{"compound": "InAgSeTe", "space_group": "R3m", "method": "MACE-MPA-0 (machine-learned potential)", "V/N [Å³/atom]": 32.2}
{"compound": "Al2SrBa2As4", "space_group": "C2/m", "system": "CB electrons", "method": "r2SCAN + SOC", "remark": "The undoped crystal's own electrons and holes change the coefficient by 10 μV/K or more up to 10¹⁸ per cm³ at 600 K and up to 10¹⁹ at 900 K, and the second set's often at heavier doping and lower temperature too. Those values hang on the gap, and on giving electrons and holes the same relaxation time. r2SCAN usually makes a gap too narrow. HSE06 gives these bands a gap of 0.76 eV", "Seebeck coefficient at 300 K and a carrier concentration of 1e+18 cm⁻³ [μV/K]": -398, "Seebeck coefficient at 300 K and a carrier concentration of 1e+19 cm⁻³ [μV/K]": -209, "Seebeck coefficient at 300 K and a carrier concentration of 1e+20 cm⁻³ [μV/K]": -73}
{"compound": "AlSi", "space_group": "P21/m", "system": "no spin", "method": "DFT (r2SCAN)", "density [g/cc]": 2.48, "cohesion energy [eV per atom]": 4.09, "electronic density of states at the Fermi level N(E_F) [per eV per atom]": 0.216}
{"compound": "Sn2BiTl3Te6", "space_group": "C2/m", "method": "r2SCAN+rVV10", "mean energy of the filled tellurium 5p states measured from the Fermi level [eV]": -2.43}
{"compound": "Rb3La3PuO8", "space_group": "R-3m", "method": "DFT (r2SCAN)", "electron effective mass [m_e]": 9.70}
{"compound": "Ca2LaAu2", "space_group": "P21/m", "method": "DFT (r2SCAN)", "ΔE_f [eV per atom]": -0.68}
{"compound": "3R-MoSe2", "space_group": "R3m", "system": "-2% uniaxial strain along [11-20]", "measured": "unstrained MoSe2 (P63/mmc): smallest direct gap = 1.47 eV (single crystal, optical absorption)", "method": "DFT (LDA)", "theoretical smallest direct gap [eV]": 1.641}
{"compound": "NbVB4", "space_group": "Pmma", "system": "2 + 2 superlattice", "method": "DFT (LDA)", "density of states within about 0.4 eV of the Fermi energy [states/eV per atom]": 0.439}
{"compound": "CrY3S6", "space_group": "Pnnm", "method": "DFT (r2SCAN)", "energy above the hull (EAH) [meV atom⁻¹]": 6, "cohesion energy [eV per atom]": 5.42, "density [g/cc]": 4.23}
{"compound": "AlGa3N4", "space_group": "R3m", "system": "neutral aluminum-on-gallium antisite (Al_Ga) (site 2 of 3), 32-site supercell, all Δμ = 0 relative to the elemental phases", "method": "SevenNet-l3i5 (machine-learned potential)", "energy of formation [eV]": -1.89}
{"compound": "TiMg3SrN4", "space_group": "I41/a", "system": "nitrogen-site carbon (C_N), Wyckoff site 16f, x = 0.08, y = 0.08, z = 0.69, optimal growth conditions for forming this defect", "method": "r2SCAN with HSE06 band edges", "ΔE_f(q = +1) with the Fermi energy at the VBM [eV]": 1.13, "ΔE_f(q = 0) with the Fermi energy at the VBM [eV]": 1.86, "ΔE_f(q = -1) with the Fermi energy at the VBM [eV]": 3.31}
{"compound": "amorphous Hf52Si25Zr23 oxide", "method": "r2SCAN with HSE06's shift", "remark": "a learned potential made the glass", "theoretical E_Tauc [eV]": 5.331, "refractive index at 633 nm": 1.966}
{"compound": "Sr2CuGa7", "space_group": "P-4m2", "method": "DFT (r2SCAN)", "ΔE_f [eV per atom]": -0.45}
{"compound": "PtHfTe4", "space_group": "P1", "method": "DFT (LDA)", "density of states within about 0.4 eV of the Fermi energy [states/eV per atom]": 0.287}
{"compound": "RuCa2SbO6", "space_group": "P21/c", "method": "DFT (r2SCAN)", "1D u_rms(Ca) at 0 K [Å]": 0.047, "1D u_rms(Ru) at 0 K [Å]": 0.030, "1D u_rms(Sb) at 0 K [Å]": 0.028, "1D u_rms(O) at 0 K [Å]": 0.056}
{"compound": "IrKF6", "space_group": "R-3", "method": "DFT (r2SCAN)", "remark": "has imaginary modes; without LO-TO splitting", "highest-frequency Γ mode without LO–TO splitting [1/cm]": 664}
{"compound": "BiNi2ScO6", "space_group": "R3", "method": "hybrid DFT (HSE06)", "theoretical smallest direct gap [eV]": 2.52, "theoretical band gap including spin-orbit coupling [eV]": 2.42}
{"compound": "GaN–Be0.9Si0.1O1.1 interface", "method": "r2SCAN with hybrid band edges", "remark": "a learned potential made the glass; this method failed a lab check: barrier for electrons", "conduction band offset (CBO, the insulator minus the semiconductor) [eV]": 3.122}
{"compound": "Si2ON2", "space_group": "Cmc21", "system": "Al on Si's site", "method": "hybrid DFT (HSE06)", "remark": "further charges may be stable", "0–0 transition energy for electron capture starting from charge state 0 [eV]": 5.83, "E_rel (e⁻ capture at q = 0) [eV]": 1.06, "mean phonon energy of the q → q − 1 electron-capture transition with q = 0 [meV]": 95, "Huang–Rhys factor S (lower bound, electron capture, q = 0)": 11.1, "classical barrier for electron capture by multiphonon emission at a center of charge 0 [eV]": 5.36, "peak photon energy emitted if electron capture by the 0 charge state is radiative [eV]": 4.77}
{"compound": "Al3IrZr2", "space_group": "R-3m", "method": "DFT (r2SCAN)", "ΔE_f [eV per atom]": -0.83}
{"compound": "IrLiNa2H6", "space_group": "P-3m1", "method": "DFT (r2SCAN)", "V/N [Å³/atom]": 11.7}
{"compound": "C5H9NO3S", "space_group": "P1", "measured": "volume = 9.70 Å³/atom (298 K, diffraction)", "method": "rVV10", "V/N [Å³/atom]": 9.1}
{"compound": "OsCoSr2O6", "space_group": "P-1", "system": "189Os Mössbauer spectroscopy", "method": "DFT (r2SCAN)", "isomer shift δ at the Os site referred to the iridium-189 source [mm/s]": -0.77}
{"compound": "MnFr3Br5", "space_group": "I4/mcm", "method": "r2SCAN+U+rVV10", "avg. Bader charge (Fr) [e]": 0.85, "avg. Bader charge (Mn) [e]": 1.28, "avg. Bader charge (Br) [e]": -0.77}